First-principles data

| crystal | space group | case | method | average volume per atom [Å³ per atom] | lab value |
|---|---|---|---|---|---|
| Li3V5O10 | P-1 | - | r2SCAN+U | 10.1 | - |
| Sn0.889Ge0.111 | Fd-3m | random solid solution | r2SCAN meta-GGA | 33.8 | - |
| Sr3CdV12O32 | C2/m | - | r2SCAN+U | 13.8 | - |
| HfCu3 | Pm-3m | - | PET-OMat-S (machine-learned potential) | 14.7 | - |
| Hf2S3 | C2/m | - | r2SCAN meta-GGA | 19.8 | - |
| HfCu4Zn8 | I4/mmm | - | r2SCAN meta-GGA | 13.6 | - |
| C28H24N2O2S | C2 | - | r2SCAN+rVV10 | 9.4 | - |
| CsTmMnBr6 | P312 | - | r2SCAN+U+rVV10 | 38.1 | - |
| CaCuTeO5 | C2/c | - | r2SCAN meta-GGA | 12.5 | - |
| BaFe2Si2 | I4/mmm | - | r2SCAN meta-GGA | 20.3 | - |
| Ca3Sc | P312 | spin polarization neglected | r2SCAN meta-GGA | 38.2 | - |
| ReAlPb | I4mm | - | DFT (PBEsol) | 17.4 | - |
| In3AlAs2Sb2 | P-4m2 | +3.6% uniaxial strain parallel to [100] | MACE-MPA-0+D3(BJ) (machine-learned potential) | 30.1 | - |
| HfAsSb | P4/nmm | - | HSE06 hybrid DFT | 21.9 | - |
| MgZnCd2Te4 | Cm | - | r2SCAN meta-GGA | 33.1 | - |
| HfTaSeTe3 | P1 | - | optB88-vdW | 28.8 | - |
| Y7Ni2TeSe | Imm2 | - | r2SCAN+rVV10 | 25.3 | - |
| Ca5Zn4Ga | P4/mmm | - | r2SCAN meta-GGA | 24.4 | - |
| BaCoF4 | Cmc21 | - | r2SCAN+D3 | 14.7 | volume 15.11 Å³/atom (296 K, diffraction) |
| Ba3HfF10 | Cmcm | - | r2SCAN meta-GGA | 15.8 | - |
| Ag2Al | P21/m | - | r2SCAN meta-GGA | 16.6 | - |
| Cu4WO5 | I-4 | - | r2SCAN+rVV10 | 13.4 | - |
| wurtzite GaP | P63mc | at 2 GPa | DFT (PBEsol) | 19.6 | GaP (F-43m) at ambient pressure: volume 20.24 Å³/atom (diffraction) |
| IrSn2 | Fm-3m | - | r2SCAN meta-GGA | 21.5 | volume 21.22 Å³/atom (diffraction) |